a-SnO2–Al2O3–In2O3–ZnO (84.9 mol% SnO2, 3.8 mol% Al2O3, 3.8 mol% In2O3, 7.5 mol% ZnO) / r2SCAN with HSE06's shift (remark: a learned potential made the glass) / refractive index at 633 nm: 2.070
trigonal SrZn2P2 (10-12) (P-3m1), P termination above Zn, from the bulk band edges / HSE06 / surface ionization energy: 4.52 eV [expt.: SrZn2P2 (P-3m1): surface ionisation energy = 5 eV (powder, photoelectron yield spectroscopy)]
tetragonal Sc5MgCu4 (P4/mmm) / r2SCAN / states at the Fermi level per eV per atom of its element (Sc 3d): 0.84 / states at the Fermi level per eV per atom of its element (Cu 3d): 0.11
orthorhombic AgHfF5 (Immm) / r2SCAN / energy of formation: -3.19 eV per atom
rhombohedral KLaS2 (R-3m) / HSE06 / calculated band gap: 3.53 eV [expt.: KLaS2 (R-3m): band gap = 3.82 eV (doped, band edge in photoluminescence excitation)]
trigonal YZrSbO6 (P312) / HSE06+BSE / binding energy of the lowest direct exciton: 0.684 eV / energy of the lowest bright exciton: 4.442 eV / refractive index at 589 nm with excitons: 1.998
Sc2ZrPb3B4 (P-6m2) / r2SCAN / energy of formation: -0.60 eV per atom
monoclinic Sc7Mg5 (Cm) / r2SCAN / calculated band gap: 0.00 eV
tetragonal Ba2SrPt4Sb3 (P-4m2) / r2SCAN+rVV10 / mean Bader basin volume (Ba): 26.1 Å³ / mean Bader basin volume (Sr): 17.6 Å³ / mean Bader basin volume (Pt): 26.9 Å³ / mean Bader basin volume (Sb): 24.6 Å³
monoclinic K2Ag4S3 (C2/m) / r2SCAN / energy above hull: 0.0 meV/atom / cohesive energy: 3.06 eV/atom / density: 4.88 g/cm³
NbCuAuZn (P4mm) / r2SCAN / mean Bader basin volume (Nb): 14.9 Å³ / mean Bader basin volume (Cu): 13.6 Å³ / mean Bader basin volume (Au): 19.6 Å³ / mean Bader basin volume (Zn): 12.0 Å³
TiPd3Au2 (Cmmm) / r2SCAN (remark: metallic, and in good metals electrons carry most of the heat) / bulk over shear modulus: 2.78 / longitudinal sound speed: 4.42 km/s / transverse sound speed: 2.18 km/s / mean sound speed: 2.45 km/s / Debye temperature: 291 K / minimum lattice thermal conductivity: 0.78 W/(m K)
monoclinic LaSbF8 (P2_1/m), free holes / HSE06 with spin–orbit coupling (remark: The holes are so heavy that they may hop rather than move in bands, which the calculation assumes) / Seebeck coefficient at 300 K (doping 1e+18 per cm³): 801 μV/K / Seebeck coefficient at 300 K (doping 1e+19 per cm³): 603 μV/K / Seebeck coefficient at 300 K (doping 1e+20 per cm³): 404 μV/K / Seebeck coefficient at 300 K (doping 1e+21 per cm³): 205 μV/K
hexagonal InHf3N2 (P6_3/mmc) / the Boltzmann equation for a metal (r2SCAN, scaled by Ziman's formula, with PBEsol's spin-orbit correction) / phonon-limited resistivity at 77 K by Ziman's formula: 9.76 μΩ cm
Mg2GeSe4 (Pnma), Li on Mg's site, site 4c at 0.23 0.25 0.5 / r2SCAN with HSE06 band edges / zero phonon line (electron capture at charge 0): 2.03 eV / relaxation energy (electron capture at charge 0): 0.43 eV / mean phonon energy (electron capture at charge 0): 27 meV / lower bound on the Huang Rhys factor (electron capture at charge 0): 15.9 / classical barrier to nonradiative capture (electron capture at charge 0): 1.51 eV / emission peak if radiative (electron capture at charge 0): 1.60 eV
trigonal Sr3Cu2Zn2Bi4 (P-3m1) / r2SCAN+rVV10 / volume: 27.8 Å³ per atom